PET-OMAD-S (machine-learned potential) predicts that rock salt NaH has a B_0 of 22 GPa. As measured, it has a bulk modulus of 19.4 GPa (powder, high-pressure X-ray diffraction).
GGA-PBE predicts that trigonal Sr3CdPb2 (#164) has a mass density of 6.32 g/cc, an E_hull (compound itself excluded from the hull) of 32 meV per atom, an E_coh of 2.40 eV/atom and a density of states at the Fermi level of 0.62 per eV per atom.
MACE-MPA-0 (machine-learned potential) predicts that tetragonal VZr2N3 (#139) (remark: not the ground state) has a single-crystal elastic constant C44 of 88.37 GPa, a Poisson's ratio from the Hill-averaged bulk and shear moduli of 0.299, a polycrystalline longitudinal sound velocity of 7.576 km/s, a transverse elastic wave velocity in the polycrystal of 4.057 km/s and an elastic Debye temperature θ_D of 599.8 K.
GGA-PBEsol predicts that wurtzite GaN (#186) has a lowest optical phonon frequency at Γ (imaginary shown as negative) of 136.1 1/cm.
r2SCAN+rVV10 predicts that Tb2CdO2Cl4 (P-3m1) has an atomic volume of 21.1 A^3/atom.
r²SCAN gives inverse perovskite La3InN an atomic volume of 27.2 A^3/atom. Measurements on it find a volume of 26.96 Å³/atom (diffraction).
r²SCAN predicts that monoclinic NaPdSn2F11 (#12) has a mass density of 4.41 g/cc, an E_hull (compound itself excluded from the hull) of 12 meV per atom and an E_coh of 3.92 eV/atom.
PBEsol predicts that HfO2: polar orthorhombic HfO2 with 1 N, 1 Zr and 3 H added, and 1 Hf and 1 O removed, in charge state +2, structure 52df18 has an energy referenced to the starting point of -0.21 eV.
r²SCAN gives cubic LiBeSb (#216) an atomic volume of 17.0 A^3/atom. Experiment gives LiBeSb (P63mc) a volume of 16.78 Å³/atom (diffraction).
r²SCAN predicts that hexagonal SrRh4Ga3Ge3 (#187) has an atomic volume of 16.6 A^3/atom.
PET-OMAD, anharmonic (SCPH), at 300 K, on a structure that the potential relaxed and DFT didn't predicts that cubic CsRbSn2I6 (#225) (temperature: 300) has a SCPH atomic volume at 300 K using a machine learning interatomic potential of 47.07 A^3/atom.
HSE06 with spin-orbit coupling where it matters gives 2H-MoSeS (#186) an electron effective mass m* of 0.61 m0.
GGA-PBEsol gives rhombohedral TiNbC (#160) a theoretical E_gap of 0.00 eV.
GGA-PBE predicts that rock salt RbF (#225) has a mass density of 3.66 g/cc, an E_hull (compound itself excluded from the hull) of -1293 meV per atom and an E_coh of 3.62 eV/atom. As measured, it has a density of 3.8665 g/cm³ (NaCl structure) and a cohesive energy of 3.54 eV per atom (NaCl structure).
the RPA on formation and cohesion (on PBEsol's orbitals) predicts that hexagonal LaRh3B2 (#191) has a formation energy in the random phase approximation of -0.65 eV/atom.
GGA-PBEsol predicts that rhombohedral W4Nb (#166) has a lowest optical phonon frequency at Γ (imaginary shown as negative) of 161.4 1/cm, a phonon-induced electrical resistivity parallel to the basal plane at 300 K of 4.285 uOhm cm, a phonon-limited electrical resistivity ρ_c at 300 K of 4.132 uOhm cm, a λ of 0.204 and an average distance an electron travels between collisions at 300 K of 22.99 nm.
GGA-PBEsol gives löllingite-type RuAs2 (-2.25% biaxial strain parallel to (100)) a lowest optical phonon frequency at Γ (imaginary shown as negative) of 127.7 1/cm, a lattice thermal conductivity (κ_xx + κ_yy + κ_zz)/3 at 300 K of 39.29 W m-1 K-1 and a κ_l,avg (300 K, no isotope scattering) of 41.44 W m-1 K-1. As measured, unstrained RuAs2 (Pnnm) has a thermal conductivity of 16 W/(m K) (polycrystal, 295 K, laser flash).
GGA-PBE predicts that CaMnCoGe2 (P4/mmm) has a net magnetization of 0.00 Bohr magnetons per atom.
r²SCAN predicts that rhombohedral RbCuCl2 (#166) has an ε_elec from r2SCAN of 2.19.
PET-OMAD-S (machine-learned potential) predicts that KF (Fm-3m) has a modulus of rigidity (Hill average) of 17.92 GPa, a VRH-averaged elastic modulus E of 45.14 GPa, a single-crystal elastic constant C11 of 66.08 GPa, a single-crystal elastic constant C12 of 13.94 GPa, a single-crystal elastic constant C44 of 13.88 GPa and a Poisson's ratio from the Hill-averaged bulk and shear moduli of 0.260. Experiment gives KF (Fm-3m) a shear modulus of 17 GPa (rocksalt), a Young's modulus of 41 GPa, a C11 of 64.9 GPa (single crystal, 300 K), a C12 of 14.6 GPa (NaCl structure, single crystal, 298 K, adiabatic, ultrasonic), a C44 of 12.32 GPa (single crystal, 300 K) and a Poisson's ratio of 0.28.
r²SCAN gives tetragonal FeNiAs (#129) an atomic volume of 12.9 A^3/atom.
PET-OMAD-S (machine-learned potential) gives sphalerite-type CdTe (remark: without LO-TO splitting) an ω_max(Γ) of 143 1/cm. In the lab, it shows a highest zone-centre phonon of 141 cm⁻¹ (Raman scattering).
r²SCAN predicts that hexagonal WC (#194) (spin-unpolarized) has a formation energy from the elements of 0.06 eV/atom. Measurements on WC (simple hexagonal metal sublattice, P-6m2) find a formation enthalpy of -41 kJ/mol (298 K).
r2SCAN, of the electrons alone, at long wavelengths predicts that Ruddlesden-Popper Ba2SnO4 (I4/mmm) has an optical refractive index of 1.997 and a n_max − n_min of 0.027.
HSEsol predicts that tetragonal NaAlSe2 (#140) has a net magnetization of 0.00 Bohr magnetons per atom.
PBE+U gives AgCo7O8 (R-3m) (remark: doubtful) a m_h* (harmonic average over directions) of 1.376 m0.
HSE06 predicts that RuPo2 (Pbcn) has a theoretical E_g (direct) of 0.54 eV.
r2SCAN+rVV10 gives TlInO2 (R-3m) a formation energy from the elements of -1.40 eV/atom.
GGA-PBEsol predicts that rock salt CaO (#225) (-1.6% [111] uniaxial strain) has a lattice parameter a of 4.763 Å, a mass density of 3.448 g/cc, a mean nearest-neighbour distance of 2.381 Å, a distance from calcium to the closest atom in its first coordination shell of 2.381 Å, a largest Ca–ligand distance in the first coordination shell of 2.381 Å and an average lateral strain of 0.381 %. Experimentally, unstrained CaO (Fm-3m) has a density of 3.4 g/cm³ (298 K). Experimentally, unstrained CaO (rock salt, Fm-3m) has a = 4.811 Å (single crystal, 297 K, X-ray diffraction).
GGA-PBEsol predicts that tetragonal HfSiC2 (#115) (-1% [100] uniaxial strain) has an atomic volume of 12.9 A^3/atom.
r²SCAN gives CsRbAu2 (C2/c) a theoretical E_gap of 1.58 eV.
r2SCAN+rVV10 gives rhombohedral Y12Ni3Zn4 (#146) a formation energy from the elements of -0.23 eV/atom.